Computed values

formula	symmetry	case	method	remark	result	experiment
Ir₃Te₄S₂	C2/m, no. 12	-	r²SCAN	-	interband ε2 (3 eV) 20; interband ε2 (5 eV) 9.0	-
Sc₄SbS₂	Cmcm, no. 63	-4.5% isotropic strain within the (001) plane	mBEEF	-	density of states within about 0.4 eV of the Fermi level 0.514 states/eV per atom	-
α-Al₂O₃	-	complex formed by Al-site C and Al-site C	HSE06	-	transition level above valence band (+4/+3) 0.06 eV; transition level below conduction band (+4/+3) 8.05 eV; transition level above valence band (+3/+2) 0.25 eV; transition level below conduction band (+3/+2) 7.86 eV	-
CuIrS₂	R3̄m, no. 166	-	r²SCAN	-	formation energy -0.4 eV/atom	-
BaNi2P3	Cmcm	-	r²SCAN	-	shear modulus 33.1 GPa; Young's modulus 84.0 GPa; Poisson ratio 0.27; density 4.96 g/cm³; hydrostatic bulk modulus 54.6 GPa; universal anisotropy index 1.7	-
CdNiF6	R-3	-	r2SCAN+U	-	hole mass (in the ab plane) 4.0 m_e; hole mass (along c) 4.9 m_e	-
MgAu₂O₄	I4₁, no. 80	gap: own, wavelength: 193, period: 100, width: 30, height: 150	Meep, on r2SCAN	-	wire-grid extinction ratio at 193 nm 23.2 dB; wire-grid transmittance at 193 nm 27 %	-
tantalum disilicide (101̄0) [P6₄22] on a beryllium telluride (110) [F4̄3m] substrate	-	-	r2SCAN+rVV10	this method failed a lab check: work of separation	work of separation 1.17 J/m²	-
ZrTiCN	R3m, no. 160	-	r²SCAN	-	shear modulus 183 GPa; Young's modulus 443 GPa; Poisson ratio 0.21; density 6.11 g/cm³; hydrostatic bulk modulus 256 GPa; universal anisotropy index 0.00	ZrTiCN (alloy, Fm-3m): Young's modulus 430 GPa (sound velocity), Poisson's ratio 0.21 (sound velocity)
Y₃TaSe₇	Cmcm, no. 63	-	PBEsol	-	lowest optical phonon at the zone centre (negative if imaginary) -89.38 cm⁻¹	-
CoMnAlO₄	P4₁22, no. 91	-	r2SCAN+U	-	energy above hull 16 meV/atom; density 4.80 g/cm³	-
zinc-blende AlAs	F-43m	O on As's site	DD-RSH-CAM	-	emission width at 300 K (electron capture at charge +1) 0.46 eV	-